Computed values

Task: estimate the r2SCAN+rVV10 result for P42/mnm RuO2(110) on Fm-3m SrO(100).
Answer: shortest distance across 1.86 Å and interface dipole 2.00 eV

Task: estimate the HSE06 with spin–orbit coupling result for BaCaMgSbP (space group Cmc21, orthorhombic).
Answer: undoped carriers of each sign (600 K) 4.3e+14 per cm³ and undoped carriers of each sign (900 K) 4.1e+16 per cm³

Task: estimate the r2SCAN+rVV10 result for LiH2SI (space group Pmma).
Answer: energy of formation -0.6 eV/atom

Task: estimate the r2SCAN result for Sr2PtAlO6 (space group P-1, triclinic).
Answer: plasma frequency 2.31 eV, rms Fermi velocity 2.16 ×10⁵ m/s, resistivity times mean free path 20.2 ×10⁻¹⁶ Ω m², lowest plasma frequency 2.27 eV, highest plasma frequency 2.35 eV and resistivity times mean free path along best axis 19.5 ×10⁻¹⁶ Ω m²

Q: What does r2SCAN give for Bi12SiO20 (space group I23)?
A: The mean on site force constant (Bi) is 223 N/m, the mean on site force constant (Si) is 638 N/m and the mean on site force constant (O) is 166 N/m.

Task: estimate the r2SCAN+rVV10 result for SnSe5 (space group C2/m, monoclinic).
Answer: energy of formation -0.1 eV/atom

Task: estimate the r2SCAN result for Ag2CuF5 (space group Pbam, orthorhombic).
Answer: density 6.34 g/cm³

Task: estimate the r2SCAN result for RhPd3Pt4 (space group I4/mmm, tetragonal).
Answer: reflectance (450 nm) 71 %, reflectance (550 nm) 76 %, reflectance (633 nm) 78 % and reflectance (650 nm) 78 %

Q: What does r2SCAN give for Ba2Au3Ga4Ge (space group P-4m2, tetragonal)?
A: The quadrupole coupling size (Ge) is 59.8 MHz and the highest NQR line (Ge) is 9.97 MHz.

Task: estimate the r2SCAN result for Mg6AgAu5 (space group Cmmm, orthorhombic).
Answer: resistivity times mean free path along worst axis 10.8 ×10⁻¹⁶ Ω m²

Task: estimate the r2SCAN result for W3Mo5 (space group Pmm2) (remark: metallic, and in good metals electrons carry most of the heat).
Answer: bulk over shear modulus 2.08, longitudinal sound speed 5.92 km/s, transverse sound speed 3.20 km/s, mean sound speed 3.57 km/s, Debye temperature 424 K and minimum lattice thermal conductivity 1.1 W/(m K)

Task: estimate the r2SCAN+rVV10 result for gallium(II) selenide (GaSe) (space group P-6m2, hexagonal).
Answer: mean phonon frequency (Ga) 173 cm-1 and mean phonon frequency (Se) 155 cm-1

Task: estimate the r2SCAN+rVV10 result for La5GeTe4 (space group I4/m, tetragonal).
Answer: plasma frequency 3.85 eV, rms Fermi velocity 6.11 ×10⁵ m/s, resistivity times mean free path 20.8 ×10⁻¹⁶ Ω m², lowest plasma frequency 3.70 eV, highest plasma frequency 4.14 eV and resistivity times mean free path along best axis 18.4 ×10⁻¹⁶ Ω m²

Q: What does r2SCAN give for Tl3YAs2O6 (space group P-3m1, trigonal)?
A: The energy above hull is 13 meV/atom, the cohesive energy is 4.46 eV/atom, the density is 7.11 g/cm³ and the formation energy with spin-orbit coupling is -1.655 eV/atom.

Task: estimate the r2SCAN result for Nb2AlB6 (space group P6/mmm, hexagonal).
Answer: permittivity at 633 nm (ε1) 1.5 and permittivity at 633 nm (ε2) 24

Q: What does r2SCAN+U+rVV10 give for TlCdMnCl5 (space group C2/c, monoclinic)?
A: The nearest neighbours (Mn–Cl) is 2.36 Å, the nearest neighbours (Cd–Cl) is 2.52 Å and the nearest neighbours (Tl–Cl) is 3.11 Å.

Task: estimate the r2SCAN result for NaYSeTe (space group R3m, rhombohedral).
Answer: energy of formation -1.8 eV/atom

Task: estimate the r2SCAN result for Ca3LaSn12 (space group P4/mmm, tetragonal).
Answer: interband ε2 (0.5 eV) 139, interband ε2 (0.75 eV) 115, interband ε2 (1 eV) 78, interband ε2 (1.25 eV) 50, interband ε2 (1.5 eV) 38 and interband ε2 (2 eV) 19

Q: What does r2SCAN+U give for KNa2CeI6 (space group R3, rhombohedral)?
A: The theoretical least direct gap is 2.11 eV and the theoretical band gap with spin-orbit coupling is 2.04 eV.

Q: What does r2SCAN give for orthorhombic silver difluoride?
A: The gap slope with pressure is -25.0 meV/GPa, the theoretical gap slope with log volume is 1.37 eV, the theoretical least direct gap slope with log volume is 0.88 eV, the log moment slope with log volume is -0.11 and the hydrostatic bulk modulus is 54.9 GPa.

Q: What does HSE06 give for Ag3CuIn4Te8 (space group P-4, tetragonal)?
A: The theoretical band gap with spin-orbit coupling is 0.73 eV.

Q: What does HSE06 give for CdInPS (space group R3m, rhombohedral)?
A: The electronic permittivity is 6.95, the refractive index is 2.64, the birefringence is 0.072, the reflectance below the gap is 0.202 and the electronic polarisability is 16.1 Å³ per formula unit.

Task: estimate the LDA result for AgHg2GaSe3S (space group Cm).
Answer: volume 25 Å³/atom

Task: estimate the the study of a defect in DD-RSH-CAM (with r2SCAN's lattice and size correction) result for a carbon interstitial in enargite-type copper selenophosphate.
Answer: defect's acceptor level by DD-RSH-CAM, above the valence-band top 1.55 eV

Q: What does r2SCAN+rVV10 shifted to the HSE06 gap give for RbTlCl2 (space group P4/mmm)?
A: The refractive index at 589 nm (across c) is 2.04 and the refractive index at 589 nm (along c) is 2.05.

Q: What does optB86b-vdW give for NbAl8 (space group I4/mmm, tetragonal)?
A: The volume is 16 Å³/atom.

Q: What does r2SCAN shifted to the HSE06 gap give for 2H-AgInO2 (space group P63/mmc)?
A: The refractive index at 589 nm (across c) is 2.26 and the refractive index at 589 nm (along c) is 2.17.

Task: estimate the MS1 result for CmS2 (space group P21/m, monoclinic) (+0.8% uniaxial strain parallel to [001]).
Answer: net moment 0.0 μB/atom

Task: estimate the r2SCAN result for NbCu2Zn3 (space group P4/mmm, tetragonal).
Answer: elastic constant (C11) 201 GPa, elastic constant (C12) 113 GPa, elastic constant (C13) 125 GPa, elastic constant (C33) 168 GPa, elastic constant (C44) 110 GPa and elastic constant (C66) 68.8 GPa

Task: estimate the RPA result for L21 Ni2HfAl (r2SCAN-optimized structure).
Answer: energy of formation -0.6 eV/atom
As measured, it has a formation enthalpy of -232.8 kJ/mol, or -0.6032 eV/atom (high-temperature direct synthesis calorimetry).

Q: What does strained cells' stresses (r2SCAN) give for Rb2CdZn2Sn2Sb6 (space group I-42m) (temperature: 600, bands: hse06, carriers: holes, doping: 19)?
A: The longitudinal modulus, as AMSET was given it is 67 GPa.

Task: estimate the r2SCAN+rVV10 result for VTeF (space group R-3m, rhombohedral).
Answer: volume 19 Å³/atom